## As2SeS2 (Cc)
r2SCAN+rVV10 results
volume per atom: 26.8 Å^3/atom

## rhombohedral CsKCo₂O₅ (R3̄m)
r2SCAN+U results
volume per atom: 17.2 Å^3/atom

## hexagonal Zr₂RuB (P6₃/mmc)
AM05 results
volume per atom: 15.9 Å^3/atom

## CaZn2Sb2 (P-3m1)
DFT (r2SCAN) results
volume per atom: 25.5 Å^3/atom
measured: volume = 25.50 Å³/atom (diffraction)